Simulation summary

* tetragonal Au2BaSi (No. 122): r2SCAN mean atomic volume 29.2 A^3/atom
* trigonal Ag2Cu3Ru (No. 156): r2SCAN mean atomic volume 14.0 A^3/atom
* cubic HfMg6S8 (No. 225): r2SCAN mean atomic volume 18.9 A^3/atom
* LiBa4Pu3O12 (C2/m): r²SCAN+U mean atomic volume 16.2 A^3/atom
* tetragonal HfSe (No. 129): r²SCAN+D3(BJ) mean atomic volume 19.5 A^3/atom
* LiMnCrO4 (P3121): r²SCAN+U mean atomic volume 9.8 A^3/atom
* CaTa2O6 (Pmc21): r2SCAN mean atomic volume 12.9 A^3/atom; vs measured: CaTa2O6 (Pnma): volume 12.41 Å³/atom (diffraction)
* Y16Mg3Pd4Al (R3m): r2SCAN mean atomic volume 27.5 A^3/atom